At the DFT (PBEsol) level, As₂Be₂Bi₂GeSn (space group C2, No. 5) shows a volume per atom of 24.7 Å³ per atom.
According to HSE06 hybrid DFT, Ga4AlN5 (space group I-4m2) has a volume per atom of 11.2 Å³ per atom.
According to r2SCAN meta-GGA, Mg3Bi (space group Pm-3m) has a volume per atom of 24.0 Å³ per atom.
According to mBEEF, Cu₂Ti₃ (space group I4/mmm, No. 139) has a volume per atom of 14.6 Å³ per atom.
According to DFT (PBEsol), InS (space group Pnnm) (-2.4% biaxial strain in the (100) plane) has a volume per atom of 23.2 Å³ per atom. Measurements on unstrained InS (Pnnm) find a volume of 23.29 Å³/atom (diffraction).
According to r2SCAN meta-GGA, Ca₂RuSi₂ (space group C2/m, No. 12) has a volume per atom of 20.8 Å³ per atom.
At the r2SCAN meta-GGA level, Ni₈SnY₃ (space group R3m, No. 160) shows a volume per atom of 14.7 Å³ per atom.
According to HSEsol, AuPd₄ (space group Immm, No. 71) (under biaxial strain of +1% in the (010) plane) has a volume per atom of 15.0 Å³ per atom.
At the DFT (PBEsol) level, Ni₄W (space group Immm, No. 71) shows a volume per atom of 11.4 Å³ per atom. As measured, Ni4W (I4/m) has a volume of 11.67 Å³/atom (diffraction).
According to r2SCAN+rVV10, tetragonal tungsten trioxide (space group P4/ncc, No. 130) has a volume per atom of 13.3 Å³ per atom. Measurements on WO3 (P4/ncc) find a volume of 13.74 Å³/atom (diffraction).
At the MACE-MPA-0 (machine-learned potential) level, Ba₂BeN₂ (space group I4/mmm, No. 139) (+0.75% axial strain in the [100] direction) shows a volume per atom of 20.6 Å³ per atom.
At the DFT (PBEsol) level, Ag₈In₅Ni (space group Amm2, No. 38) shows a volume per atom of 18.0 Å³ per atom.
At the r2SCAN meta-GGA level, PuMgRhIn3 (space group Pmma) shows a volume per atom of 22.1 Å³ per atom.
At the OFR2 level, BPt₆Zr₂ (space group Fm3̄m, No. 225) shows a volume per atom of 15.5 Å³ per atom.
According to r2SCAN meta-GGA, α-SnF2 (space group C2/c) has a volume per atom of 17.6 Å³ per atom. In experiments on SnF2 (C2/c), the volume is 17.76 Å³/atom (diffraction).
At the MS-B86bl level, Zn2BC2 (space group I4/mmm) shows a volume per atom of 10.8 Å³ per atom.
At the MS-PBEl level, B3AlN2As2 (space group Cm) shows a volume per atom of 11.1 Å³ per atom.
At the r2SCAN meta-GGA level, BrCl₃La₄O₄ (space group P4mm, No. 99) shows a volume per atom of 20.2 Å³ per atom.
According to r2SCAN meta-GGA, KIn4 (space group I4/mmm) has a volume per atom of 29.9 Å³ per atom.
According to r2SCAN meta-GGA, AgAl₅LaNi (space group Imm2, No. 44) has a volume per atom of 18.2 Å³ per atom.
At the r2SCAN meta-GGA level, Fe₂Mn₃Ni (space group I4/mmm, No. 139) shows a volume per atom of 11.9 Å³ per atom.
At the HSE06 hybrid DFT level, Al₂GaN₃ (space group Cm, No. 8) shows a volume per atom of 10.7 Å³ per atom.
At the r2SCAN meta-GGA level, MnNiPdS₄ (space group Imma, No. 74) shows a volume per atom of 16.7 Å³ per atom.
According to r2SCAN+D3(BJ), Br₂O₆Sb₄Sr (space group I4/mmm, No. 139) (under biaxial strain of +0.75% in the (001) plane) has a volume per atom of 17.8 Å³ per atom.